DFT results

- hafnium platinum sulfide Hf3PtS8 [P-3m1], with the lattice vectors of Hf3PtSe8: M06-SX calculated minimum direct energy gap 2.300 eV
- ordered Cd0.75Zn0.25O [Pm], applied [001]–[010] shear of +1.8%: HSE calculated minimum direct energy gap 1.075 eV [experiment: unstrained Cd0.75Zn0.25O (alloy, Fm-3m): optical gap = 2.8 eV]
- (1 0 0)-oriented K2HgGeSe4 surface [I-42m], 11.9 Å thin film: r²SCAN calculated minimum direct energy gap 2.045 eV
- stibivanite (Sb2VO5) [C2/c], (001)-layered antiferromagnetic order: HSEsol calculated minimum direct energy gap 3.429 eV, largest local spin magnetic moment μ_spin 1.026 μ_B
- barium lutetium oxide Ba2Lu2O5 [P4/mmm], +1.5% equibiaxial strain in (001): GGA-PBEsol calculated minimum direct energy gap 2.091 eV
- tin silicide SnSi2 [I4_1/amd], -2.25% (001) biaxial strain, out-of-plane dimension fixed: HSE calculated minimum direct energy gap 0.660 eV
- tin platinum sulfide SnPtS4 [P-3m1], +3% [1-100] uniaxial strain: rev-vdW-DF2 calculated minimum direct energy gap 1.157 eV
- ordered Ga0.125Al0.875Sb [P3m1]: r2SCAN0 calculated minimum direct energy gap 2.061 eV
- PbSnSe2, sheet: HISS calculated minimum direct energy gap 1.598 eV
- HfZr2S6 [P-31m]: HSE06+D3(BJ) calculated minimum direct energy gap 2.288 eV
- SnSSe [P6_3mc]: r2SCAN+D3(BJ) calculated minimum direct energy gap 1.369 eV
- CsRhSe2 [P-3m1]: HSEsol calculated minimum direct energy gap 2.076 eV
- BaAs2Bi [C2/m]: HSE calculated minimum direct energy gap 1.017 eV
- ordered AlTe0.5Se0.5 [P-6m2]: HSEsol calculated minimum direct energy gap 1.889 eV
- ordered In0.8Ga0.2P0.6As0.4 [Imm2]: r²SCAN calculated minimum direct energy gap 0.611 eV
- γ-TeO2 [P212121], -1% uniaxial strain along [001]: HSE calculated minimum direct energy gap 4.545 eV, median of the energy distribution of optical transitions 8.226 eV, total energy per atom referenced to zero strain 0.263 meV atom⁻¹, uniaxial tensile stress (negative in compression) -0.440 GPa [experiment: unstrained TeO2 (alpha-TeO2 (paratellurite), P41212): smallest direct gap = 3.79 eV (powder, diffuse reflectance spectroscopy)]
- rubidium calcium thorium oxide Rb2CaThO4 [P2/m]: HSE calculated minimum direct energy gap 4.686 eV
- BaTe [Pm-3m], at 1.5 GPa: HSE calculated minimum direct energy gap 1.689 eV
- GeSi5 [I-4m2], -1.6% [001] uniaxial strain: HSE calculated minimum direct energy gap 0.969 eV
- Y3Ta2N5O2 [I4/mmm], at 15 GPa: mBJ calculated minimum direct energy gap 1.318 eV
- Rb2CsKAg4Te4 [C2/m]: HSE calculated minimum direct energy gap 1.292 eV
- Zr3GeO8 [I-42m], +1.6% strain along [001], no Poisson relaxation: HSE calculated minimum direct energy gap 5.980 eV, total energy per atom referenced to zero strain 2.588 meV atom⁻¹, uniaxial tensile stress (negative in compression) 5.098 GPa
- scandium gallium nitride Sc2GaN3 [Pmmm]: GGA-PBEsol calculated minimum direct energy gap 0.491 eV
- HfS2 (hafnium(IV) sulfide) [C2/m]: HSE calculated minimum direct energy gap 1.989 eV